rhombohedral TlSnTeBr (space group R3m) by HSE06 with spin-orbit coupling -> Rashba spin-orbit coupling parameter at the top of the valence band in HSE06 1.91 eV Å, HSE06 overall share of conduction-band-edge spins along a single axis 93 %, offset of the smallest direct gap above the band gap from the HSE06 hybrid functional with spin-orbit interaction 0.08 eV, overall uniaxial spin fraction at the valence band maximum in HSE06 50 %, valence-band-edge valley splitting calculated with HSE06 0.000 meV
AcGa2 (space group P6/mmm) by DFT (r2SCAN) -> mass density 7.79 g/cm3, decomposition energy (negative if stable) -68 meV per atom, cohesive energy per atom 3.83 eV per atom, D(E<sub>F</sub>) 0.44 per eV per atom
tetragonal LaMo<sub>2</sub>B<sub>2</sub> (space group I4/mmm) by PET-OMat-S (machine-learned potential) -> frequency of the lowest Γ-point optical mode (negative values denote imaginary frequencies) 109.1 cm⁻¹
tetragonal KCl<sub>4</sub> (space group I4<sub>1</sub>/amd) by r²SCAN+rVV10 -> magnetization M 0.00 Bohr magnetons per atom
zinc-blende InP (space group F-43m), +2.4% (001) biaxial strain, out-of-plane dimension fixed by SevenNet-l3i5+D3(BJ) (machine-learned potential) -> frequency of the lowest Γ-point optical mode (negative values denote imaginary frequencies) 321.6 cm⁻¹
Hg2PdF4 (space group Immm) by optB86b-vdW -> mass density 7.65 g/cm3, decomposition energy (negative if stable) 45 meV per atom
MgNiO3 (space group R-3), gap: HSE06, wavelength: 589, thickness: 500 by an independent-particle absorption spectrum (r²SCAN, shifted to HSE06's gap) (remark: on HSE06's gap) -> α at λ = 589 nm 0.00 per μm, maximum theoretical power conversion efficiency (PCE) of a solar absorber layer 500 nm thick 2.8 %, Abbe's number 7.5
orthorhombic SrFe<sub>2</sub>O<sub>4</sub> (space group Cmc2<sub>1</sub>) by DFT (r2SCAN) -> heat of formation -2.16 eV per atom
cubic KTaO<sub>3</sub> (space group Pm-3m), +2% (001) biaxial strain, out-of-plane dimension fixed by DFT (PBE) -> strain energy 14.82 meV per atom, average of the two in-plane principal stresses (tension taken as positive) 8.763 GPa
HgBO2 (space group P-1) by r²SCAN+rVV10 -> magnetization M 0.00 Bohr magnetons per atom
La2PdSi3 (space group Fmmm) by DFT (r2SCAN) -> mean atomic volume 22.1 Å³/atom
monoclinic CsInSbBr<sub>7</sub> (space group Cm) by r²SCAN+rVV10 -> computed minimum direct energy gap 3.00 eV
orthorhombic Cs<sub>2</sub>PbTe<sub>2</sub> (space group Cmc2<sub>1</sub>) by DFT (PBE) -> mean atomic volume 52.3 Å³/atom
hexagonal LiSc<sub>3</sub>Al<sub>3</sub>Si<sub>2</sub> (space group P-62m) by DFT (PBE) -> heat of formation -0.55 eV per atom
half-Heusler YNiSb, biaxially strained by +2.4% in the (001) plane by DFT (PBEsol) -> mass density 6.991 g/cm3, mean NN distance 2.750 angstrom, shortest Ni–neighbor distance in the first coordination shell 2.750 angstrom, longest Ni–neighbour distance in the first coordination sphere 2.750 angstrom, strain perpendicular to the (001) plane -1.018 %
rock-salt BaS (space group Fm-3m), at 1.5 gigapascals by DFT (PBEsol) (remark: without LO-TO splitting) -> highest Γ-point phonon frequency 155 cm⁻¹ [observed: BaS (Fm-3m) at ambient pressure: highest zone-centre phonon = 150 cm⁻¹ (infrared reflection TO mode)]
tetragonal Li<sub>2</sub>MgGeS<sub>4</sub> (space group I-4), start: r²SCAN by G0W0 from r²SCAN -> smallest direct quasiparticle gap from G0W0 on top of r2SCAN 5.11 eV, smallest vertical gap minus band gap by single-shot GW on r2SCAN orbitals 0.11 eV
cubic TaWMo<sub>2</sub> (space group Fm-3m) by DFT (r2SCAN) -> B<sub>0</sub> 269 GPa
fluorite-type SnO<sub>2</sub> by MACE-MPA-0 (machine-learned potential) -> heat of formation -1.61 eV per atom [observed: SnO2 (P42/mnm): formation enthalpy = -577.6 kJ/mol (298 K)]
trigonal ordered Ga<sub>0.5</sub>Al<sub>0.5</sub>N (space group P3m1), biaxially strained by -2.4% in the (0001) plane by DFT (PBEsol) -> average electron effective mass 0.25 m_0
ZrVSi (space group P4/nmm) by DFT (PBE) -> mass density 5.74 g/cm3, decomposition energy (negative if stable) -60 meV per atom, cohesive energy per atom 6.14 eV per atom, D(E<sub>F</sub>) 0.49 per eV per atom
trigonal Mo<sub>2</sub>BTeSe<sub>4</sub> (space group P3m1) by r²SCAN+D4 -> minimum eigenvalue of the hole effective-mass tensor 0.80 m_0, energy separation to the next band at the valence band maximum 0.13 eV, hole effective mass averaged in the layer plane 0.80 m_0
tetragonal ordered Ba<sub>0.5</sub>Sr<sub>0.5</sub> (space group P4/mmm) by DFT (r2SCAN) -> mean atomic volume 62.0 Å³/atom
tetragonal TiS (space group P4/nmm), same cell size and shape as ZrS by DFT (r2SCAN) -> average DOS within approximately ±0.2 eV of the Fermi level 0.874 states/eV per atom, average Fermi velocity 4.218 10⁵ m/s, isotropically averaged Drude plasma energy 5.453 eV, free-carrier plasma energy in the ab plane 6.581 eV, c-axis Drude plasma frequency 1.606 eV, bulk resistivity × MFP, directional mean 8.354 10⁻¹⁶ Ω m²
Li2ZnAl2O5 (space group Cc) by DFT (PBEsol) -> mean atomic volume 10.4 Å³/atom
Cu2Al3 (space group P-3m1) by DFT (r2SCAN) -> G-modulus 65 GPa, E-modulus 165 GPa
Ti6PbBi3 (space group R3m) by DFT (r2SCAN) -> heat of formation -0.19 eV per atom
orthorhombic La<sub>2</sub>CoO<sub>4</sub> (space group Cmce) by r²SCAN+U -> mass density 6.83 g/cm3, decomposition energy (negative if stable) 13 meV per atom
monoclinic KNiRuO<sub>4</sub> (space group Pm) by r²SCAN+U -> mean atomic volume 13.9 Å³/atom
β-BaCu<sub>2</sub>S<sub>2</sub>, biaxially strained by +2% in the (001) plane by DFT (PBEsol) -> frequency of the lowest Γ-point optical mode (negative values denote imaginary frequencies) 73.37 cm⁻¹
Sr2CoO4 (space group P21) by DFT (r2SCAN) -> heat of formation -2.25 eV per atom
rhombohedral Ca<sub>2</sub>Mo<sub>3</sub>O<sub>8</sub> (space group R3m) by DFT (r2SCAN) -> mean atomic volume 12.4 Å³/atom